First-principles data

CaAl2C2 [P-3m1]; PBEsol; computed band gap E_g: 0.75 eV
In5P4As [#44]; HSE06@PBE; computed band gap E_g: 0.83 eV
AuCu3-type In3Y, at 8 GPa; LDA; computed band gap E_g: 0.00 eV [expt.: In3Y (Pm-3m) at ambient pressure: band gap = 0 eV (a metal, no gap)]
intermetallic TiNiCu [#107], (110) slab, 6.5 Å thick; PBE; computed band gap E_g: 0.00 eV
NiAs-type NiSb, uniaxially strained by +3% along [0001]; PBEsol; computed band gap E_g: 0.00 eV
ZnCdSSe [#156], (11-20) slab, 8.2 Å thick; HSE06@PBE; computed band gap E_g: 2.66 eV [expt.: Cd0.5Zn0.5S0.5Se0.5 (wurtzite, P63mc): band gap = 2.43 eV (film, 300 K, optical transmission)]
rubidium molybdenum oxide Rb2Mo3O10 [#15]; r2SCAN; computed band gap E_g: 3.80 eV
lithium magnesium hafnium oxide Li2MgHfO4 [#119]; r²SCANh; computed band gap E_g: 5.07 eV
Nb5Be2Si [I4/mcm]; r2SCAN; computed band gap E_g: 0.00 eV
ScTaO4 [I41md], start: r²SCAN; GW (G0W0@r²SCAN); computed band gap E_g: 5.20 eV
anti-CdI2-type Ti2O, (10-10) slab, 5.2 Å thick; LDA; computed band gap E_g: 0.00 eV
MoWTe3Se [#6]; HSE06; computed band gap E_g: 1.49 eV
rhombohedral Bi [#166]; HSE06; computed band gap E_g: 0.00 eV [expt.: smallest direct gap = 0.01 eV (0 K, L-point gap of a semimetal, indirect band overlap)]
Mg3Zn2O5 [R-3m]; HSE06; computed band gap E_g: 4.43 eV
magnesium cadmium selenide MgCdSe2 [#156]; HSE06@PBE; computed band gap E_g: 2.25 eV
sodium vanadium molybdenum oxide NaVMoO6 [#11]; HSE06; computed band gap E_g: 4.16 eV
lanthanum niobium oxide La3NbO7 [#63], +2.4% axial strain along [100] at fixed cross-section; HSE06@PBE; computed band gap E_g: 4.85 eV [expt.: unstrained La3NbO7 (phase not stated): band gap = 3.9 eV (powder)]
cadmium beryllium oxide Cd2BeO3 [#36]; HSE06; computed band gap E_g: 2.19 eV
lead nickel nitride Pb2NiN2 [#139], at 8 GPa; rev-vdW-DF2; computed band gap E_g: 0.00 eV
AlB2-type TaB2, at 6 GPa; PBE; computed band gap E_g: 0.00 eV [expt.: TaB2 (P6/mmm) at ambient pressure: band gap = 0 eV (metallic, no gap)]
GeC [#166], (0001) plane strained biaxially by -1.2%; GFN1-xTB (tight binding); computed band gap E_g: 1.32 eV
rubidium sodium indium oxide Rb2NaInO3 [#67]; HSE06; computed band gap E_g: 3.23 eV
ZnICl [#33]; DD-r²SCANH with spin-orbit coupling; computed band gap E_g: 5.61 eV
LiBF4 [#63]; HSE06; computed band gap E_g: 11.24 eV